Computed values

OsGaO<sub>4</sub> (P2<sub>1</sub>/c, #14), +1% biaxial strain in the (100) plane by PET-MAD-S 1.6 (machine-learned potential) → atomic volume 10.5 Å³/atom
pyrite-type cobalt ditelluride by r²SCAN+rVV10 → atomic volume 21.2 Å³/atom [observed: CoTe2 (Pnnm): volume 21.60 Å³/atom (diffraction)]
bismuth oxyselenide (I4/mmm, #139), -0.5% uniaxial strain along [100] by GAM → atomic volume 20.1 Å³/atom [observed: unstrained Bi2O2Se (I4/mmm): volume 18.49 Å³/atom (diffraction)]
Cd<sub>2</sub>NpMoO<sub>8</sub> (Cmmm, #65) by r²SCAN+U → atomic volume 13.3 Å³/atom
C2H7I3N2O2 (P21/c) by r²SCAN+rVV10 → atomic volume 15.5 Å³/atom [observed: volume 15.95 Å³/atom (100 K, diffraction)]
Sc5Sn3S (P63/mcm) by DFT-r2SCAN → atomic volume 21.7 Å³/atom
perovskite YTiO<sub>3</sub> by r²SCAN+rVV10 → atomic volume 11.4 Å³/atom [observed: volume 11.47 Å³/atom (127 K, diffraction)]
Na<sub>3</sub>In<sub>2</sub>GaO<sub>6</sub> (P-31m, #162), +1% uniaxial strain along [0001] by r²SCAN+rVV10+SOC → atomic volume 11.9 Å³/atom
CaZrHf2O7 (C2), -1% biaxial strain in the (001) plane by r²SCAN+rVV10 → atomic volume 14.9 Å³/atom
CuHgInTe3 (C2221) by DFT-HSE06 → atomic volume 32.1 Å³/atom
CsKTeF<sub>6</sub> (P312, #149) by DFT-PBEsol → atomic volume 23.6 Å³/atom
LiCm(CN<sub>2</sub>)<sub>2</sub> (P2<sub>1</sub>/m, #11) by DFT-r2SCAN → atomic volume 12.0 Å³/atom
Ba<sub>6</sub>RhPd<sub>2</sub> (Pnnm, #58) by DFT-r2SCAN → atomic volume 44.1 Å³/atom
FeIrN<sub>4</sub> (P2<sub>1</sub>2<sub>1</sub>2, #18) by HSEsol → atomic volume 8.0 Å³/atom
VAl4 (I4/m) by DFT-HSE06 → atomic volume 14.9 Å³/atom
RbFe<sub>2</sub>AuI<sub>8</sub> (C2/m, #12) by r²SCAN+U+rVV10 → atomic volume 40.5 Å³/atom
Sc<sub>3</sub>RuAg<sub>2</sub> (P4/mmm, #123) by HSEsol → atomic volume 18.3 Å³/atom
Cs<sub>3</sub>MoF<sub>8</sub> (Cmc2<sub>1</sub>, #36) by r²SCAN+U → atomic volume 20.0 Å³/atom
Ta4V2Ge5 (Ibam) by DFT-PBEsol → atomic volume 15.2 Å³/atom
CsK2AuO2 (Pnma) by DFT-r2SCAN → atomic volume 23.8 Å³/atom [observed: volume 23.91 Å³/atom (diffraction)]
NbSi<sub>3</sub>C<sub>3</sub>Sn (Pm, #6) by DFT-HSE06 → atomic volume 13.7 Å³/atom
Ag<sub>2</sub>SiS<sub>3</sub> (Cc, #9) by PET-OMat-S+D3(BJ) (machine-learned potential) → atomic volume 20.6 Å³/atom
Ti<sub>3</sub>Pt<sub>2</sub>NiSi<sub>3</sub> (P3m1, #156), -2% uniaxial strain along [11-20] by DFT-r2SCAN → atomic volume 15.9 Å³/atom
C12H12CuN12 (C2/c) by r²SCAN+rVV10 → atomic volume 9.6 Å³/atom